Computed values

PET-OMat-S (machine-learned potential) gives Pr<sub>2</sub>Zr<sub>2</sub>O<sub>5</sub>S<sub>2</sub> (I4/mmm, #139) (under biaxial strain of +3% in the (001) plane) an average volume per atom of 18.5 Å^3/atom.

GGA-PBEsol predicts that Ta<sub>5</sub>CoSi<sub>2</sub> (P-4m2, #115) has an average volume per atom of 15.4 Å^3/atom.

When BaCu2GeS4 (P31) is measured, the volume is 21.65 Å³/atom (diffraction). HSEsol gives BaCu2GeS4 (P3121) an average volume per atom of 21.1 Å^3/atom.

r²SCAN+rVV10 predicts that ZrS<sub>3</sub> (P2<sub>1</sub>/m, #11) has an average volume per atom of 20.9 Å^3/atom.